Formula & Space group & System & Method & Remark & Result & observed \\
\hline
Ba3SiO5 & I4/mcm & Ru substituting for Si, 1 in 4 & hybrid DFT (HSE06) & - & a-axis lattice constant 7.269 Å; c 11.58 Å; average distance from the dopant site to its 4 nearest neighbors 1.865 Å; relative change in volume per atom 2.045 % & - \\
LaAu & Pnma, #62 & - & DFT-PBEsol & - & a-axis lattice constant 7.479 Å; b lattice parameter 4.792 Å; c 5.898 Å; crystallographic density Dx 10.55 g/cm3; ⟨dNN⟩ 3.069 Å; minimum distance from Au to any other atom 3.021 Å & a = 7.605 Å (single crystal, 295 K, single-crystal X-ray diffraction, on the paper's own axes) \\
ordered Mg0.4Cd0.4Hg0.2Se0.2Te0.8 & Cm, #8 & (010)-plane biaxial strain: -2% & hybrid DFT (HSE06) & - & a-axis lattice constant 23.20 Å; b lattice parameter 4.650 Å; c 6.279 Å; crystallographic density Dx 5.414 g/cm3; ⟨dNN⟩ 2.711 Å; minimum first-shell coordination distance d_min of Mg 2.550 Å & - \\
ZrTi2Sn2S10 & P3m1, #156 & Br atom occupying a S lattice site (Br(S)) (site 6 of 10), substituted fraction x = 1/30 & r²SCAN+D3(BJ) & - & a-axis lattice constant 3.580 Å; c 29.17 Å; average distance from the dopant site to its 3 nearest neighbors 2.821 Å; relative change in volume per atom 0.675 % & - \\
ilmenite magnesium metatitanate & - & - & DFT (r2SCAN) & - & a-axis lattice constant 5.054 Å; c 13.88 Å; crystallographic density Dx 3.900 g/cm3; ⟨dNN⟩ 1.900 Å & a = 5.054, c = 13.898 Å (ilmenite, ceramic, hexagonal setting, X-ray diffraction), density = 3.91 g/cm³ (hexagonal) \\
manganese bromide & P-3m1, #164 & - & PBE+D3 & D3 may have made this false & a-axis lattice constant 3.805 Å; c 6.215 Å & a = 3.868 Å (CdI2 type) \\
Au3Cu5 & Cmmm, #65 & P = 12 GPa & DFT (r2SCAN) & - & a-axis lattice constant 7.302 Å; b lattice parameter 7.567 Å; c 3.757 Å; crystallographic density Dx 14.53 g/cm3; ⟨dNN⟩ 2.583 Å; minimum first-shell coordination distance d_min of Au 2.554 Å & - \\
Na3MoO3F3 & R3, #146 & (0001)-plane biaxial strain: -4.5% & DFT (r2SCAN) & - & a-axis lattice constant 5.339 Å; c 15.19 Å; crystallographic density Dx 3.585 g/cm3; ⟨dNN⟩ 2.000 Å; minimum first-shell coordination distance d_min of Na 2.175 Å; largest Na–ligand distance in the first coordination shell 2.374 Å & unstrained Na3MoO3F3 (R3): a = 5.631, c = 14.546 Å (diffraction) \\
chlorine & Cmce, #64 & - & HSE06+D3 & - & a-axis lattice constant 6.753 Å; b lattice parameter 4.447 Å; c 8.412 Å; crystallographic density Dx 1.864 g/cm3; ⟨dNN⟩ 1.971 Å; minimum first-shell coordination distance d_min of Cl 1.971 Å & a = 6.223, b = 4.456, c = 8.178 Å (100 K, diffraction, on the paper's own axes), density = 2.09 g/cm³ (orthorhombic) \\
CaCu2As2 & Cmme & - & DFT (r2SCAN) & - & a-axis lattice constant 5.863 Å; b lattice parameter 5.885 Å; c 10.20 Å & - \\
MoPt4Ni3 & I4/mmm & at 6 GPa & DFT-PBEsol & - & a-axis lattice constant 3.786 Å; c 14.58 Å; crystallographic density Dx 16.73 g/cm3; ⟨dNN⟩ 2.604 Å & - \\
VNbCSn & P-3m1, #164 & Mo atom occupying a vanadium lattice site (Mo(V)), substituted fraction x = 1/8 & DFT (r2SCAN) & - & a-axis lattice constant 3.205 Å; c 13.33 Å; average distance from the dopant site to its 3 nearest neighbors 2.128 Å; relative change in volume per atom 0.581 % & - \\
PdCuIn4 & I422 & - & DFT (r2SCAN) & - & a-axis lattice constant 6.646 Å; c 5.405 Å; crystallographic density Dx 8.755 g/cm3; ⟨dNN⟩ 2.791 Å; minimum interatomic distance 2.702 Å & - \\
CaCuIn4 & P21/m & - & DFT-PBEsol & - & a-axis lattice constant 4.428 Å; b lattice parameter 7.350 Å; c 8.605 Å & - \\
La2Pd2Ge & Immm & - & DFT (r2SCAN) & - & a-axis lattice constant 4.634 Å; b lattice parameter 5.754 Å; c 8.528 Å; crystallographic density Dx 8.227 g/cm3; ⟨dNN⟩ 2.833 Å & - \\
Sc6InN7 & I4/mmm & C substituting for N (site 3 of 4), 14.3% C & DFT (r2SCAN) & - & a-axis lattice constant 3.217 Å; c 31.84 Å; average distance from the dopant site to its 6 nearest neighbors 2.286 Å; relative change in volume per atom 1.690 % & - \\
MnFe2Pd4Ni5 & P4/mmm & Cu substituting for Mn, 1 in 4 & DFT-PBEsol & - & a-axis lattice constant 3.690 Å; c 10.77 Å; average distance from the dopant site to its 12 nearest neighbors 2.521 Å; relative change in volume per atom -0.264 % & - \\
Fe2CoNi5 & Pmmm, #47 & ε_[001] = -2.4%, uniaxial & DFT-PBEsol & - & a-axis lattice constant 3.506 Å; b lattice parameter 3.552 Å; c 6.756 Å; crystallographic density Dx 9.160 g/cm3; ⟨dNN⟩ 2.431 Å; minimum first-shell coordination distance d_min of Co 2.422 Å & - \\
Sb2AsS2 & C2/m, #12 & Ir atom occupying a Sb lattice site (Ir(Sb)) (5-fold site), substituted fraction x = 1/12 & r²SCAN+D3(BJ) & - & a-axis lattice constant 10.93 Å; b lattice parameter 3.901 Å; c 12.45 Å; average distance from the dopant site to its 5 nearest neighbors 2.350 Å; relative change in volume per atom -1.603 % & - \\
A15 Mo3Ge & Pm-3n, #223 & - & DFT (r2SCAN) & - & a-axis lattice constant 4.941 Å; crystallographic density Dx 9.928 g/cm3; ⟨dNN⟩ 2.543 Å; minimum first-shell coordination distance d_min of Ge 2.762 Å; largest Ge–ligand distance in the first coordination shell 2.762 Å & a = 4.933 Å (polycrystal), density = 9.7 g/cm³ (cubic) \\
LaNi2Si & R-3m, #166 & - & DFT (r2SCAN) & - & a-axis lattice constant 3.984 Å; c 15.15 Å; crystallographic density Dx 6.801 g/cm3; ⟨dNN⟩ 2.510 Å & a = 4.026, c = 15.066 Å (SrCu2Ga type, rhombohedral, single crystal, 300 K, hexagonal setting, single-crystal XRD) \\
ordered In0.2Al0.8P & R3m, #160 & (0001)-plane biaxial strain: +0.5% & DFT (r2SCAN) & - & a-axis lattice constant 3.947 Å; c 48.07 Å; crystallographic density Dx 2.900 g/cm3; ⟨dNN⟩ 2.381 Å; minimum first-shell coordination distance d_min of In 2.485 Å; largest In–ligand distance in the first coordination shell 2.552 Å & - \\
ScHfZr2N4 & P2/m & - & DFT-PBEsol & - & a-axis lattice constant 5.523 Å; b lattice parameter 3.193 Å; c 5.538 Å; crystallographic density Dx 8.327 g/cm3; ⟨dNN⟩ 2.246 Å; angle between the a and c axes of the conventional cell 109.4 degrees & - \\
ruthenium(III) iodide & P-31m, #162 & - & r²SCAN+D3(BJ) & - & a-axis lattice constant 6.823 Å; c 6.512 Å; crystallographic density Dx 6.095 g/cm3; ⟨dNN⟩ 2.680 Å; average interlayer distance d 6.512 Å & RuI3 (hexagonal, P63/mcm): density = 6 g/cm³ (298 K) \\